First-principles data

## alpha-NiO6PbSe2
r2SCAN+U results
Pb-site V_zz: 7.50 ×10²¹ V/m²
asymmetry parameter of the electric field gradient at Pb: 0.02
Ni-site V_zz: -2.13 ×10²¹ V/m²
asymmetry parameter of the electric field gradient at Ni: 0.17
absolute value of the nuclear quadrupole coupling constant of nickel: 8.35 MHz
highest ν_NQR(Ni): 4.20 MHz

## Mg2NbO3 [P-3m1, #164]
PBEsol+DMFT results
largest long-lived d-shell local moment in the paramagnetic state: 0.110 μB
largest instantaneous d-electron local moment: 1.533 μB
QP mass enhancement: 1.152

## rock-salt NaBr [Fm-3m]
PET-OMAD-S (machine-learned potential) results
VRH shear modulus G: 12.31 GPa
Young's modulus (Voigt–Reuss–Hill average): 30.83 GPa
c11: 44.69 GPa
c12: 8.74 GPa
c44: 9.52 GPa
ν_H: 0.252
lab value: shear modulus 11.41 GPa (rock salt, 300 K, Hill average of single-crystal constants, ultrasonic pulse), Young's modulus 28 GPa (cubic, 293 K, polycrystalline average calculated from single-crystal elastic data), C11 39.7 GPa (NaCl type, single crystal, 298 K), C12 10.13 GPa (single crystal, 298 K), C44 9.9 GPa (295 K), Poisson's ratio 0.26 (cubic, polycrystal, 293 K)

## C40H26Br2 [C2, #5]
r2SCAN+rVV10 results
m_e* (DOS): 6.4 mₑ
N_c at room temperature: 4.1e+20 per cm³
gap to the next-higher conduction band: 0.42 eV
hole mass: 3.1 mₑ
hole density-of-states effective mass: 3.5 mₑ
hole effective density of states (Nv) at room temperature: 1.7e+20 per cm³

## As2OS2 [P-1, #2], orbitals: As O S
r2SCAN+rVV10 results
computed difference between the minimum direct gap and the fundamental band gap of the freestanding monolayer: 0.00 eV
isolated-layer ionization energy IE (work function if metallic): 5.88 eV
work function difference ΔΦ between the two faces of a free-standing layer: 0.00 eV
computed ΔE_g (free-standing 1L − bulk): 0.74 eV
areal magnetization of an isolated monolayer: 0 μB per nm²

## AuMn3Pt4 [Pmmm, #47]
r2SCAN meta-GGA results
first-neighbor distance r(Mn–Pt): 2.70 Å
first-neighbor distance r(Pt–Au): 2.75 Å

## NaBiB2O5 [C2]
r2SCAN meta-GGA results
distance to the convex hull: 70 meV per atom
cohesive energy (E_coh): 5.45 eV/atom
volumetric mass density: 4.58 g/cm³
ΔE_f with SOC: -2.069 eV/atom

## LaNi2Cu [R-3m]
r2SCAN meta-GGA results
interband ε_2 at 3 eV: 12
interband ε_2 at 5 eV: 5.7

## AlAu2GaS4 [P2/m, #10]
r2SCANh results
formation energy from the elements: -0.7 eV/atom

## Ge2Sc5Sn [I4/mcm, #140], 119Sn Mössbauer spectrum
r2SCAN meta-GGA results
isomer shift at Sn nuclei (CaSnO3 or SnO2 standard): 1.69 mm/s
Sn quadrupole splitting: -0.02 mm/s
Sn-site V_zz: 0.21 ×10²¹ V/m²
asymmetry parameter of the electric field gradient at Sn: 0.00

## rhombohedral Fe17Gd2 [R-3m, #166]
r2SCAN meta-GGA results
average interband ε₂ between 800 and 2500 nm: 40

## HoCdMnScO6 [P-1]
r2SCAN+U results
volumetric mass density: 7.00 g/cm³
formation energy ΔE_cp relative to the most competing phases: 42 meV per atom

## DyAl3(BO3)4 [R32]
r2SCAN meta-GGA results
m_e* (DOS): 5.4 mₑ
N_c at room temperature: 3.2e+20 per cm³
gap to the next-higher conduction band: 0.47 eV
hole mass: 39 mₑ
hole density-of-states effective mass: 27 mₑ
hole effective density of states (Nv) at room temperature: 3.6e+21 per cm³

## C24H18N6 [P-1], at 1 GPa
r2SCAN+D3(BJ) results
volume per atom: 9 Å³/atom
lab value: C24H18N6 (P-1) at ambient pressure: volume 10.20 Å³/atom (298 K, diffraction)

## InSiSe3 [C2/m], Se vacancy, site 4i at 0.31 0 0.39, in the growth that favours it most
r2SCAN+rVV10 with HSE06 band edges results
remark: further charges may be stable; From another starting structure this defect rearranged the whole cell, so a lower form exists, its energies are upper limits, and its levels may be wrong
formation energy E_f of the defect with charge +2 for a Fermi level at the top of the valence band: 1.08 eV
formation energy E_f of the defect with charge +1 for a Fermi level at the top of the valence band: 1.10 eV
formation energy E_f of the defect with charge 0 for a Fermi level at the top of the valence band: 1.31 eV

## BiCuFe [P4/nmm, #129]
rVV10 results
c13: 50.32 GPa
c33: 75.76 GPa
c44: 33.77 GPa
largest single-site spin moment (m_max): 2.579 μB
orbital part of the moment on the most strongly magnetic element: 0.131 μB
ν_H: 0.308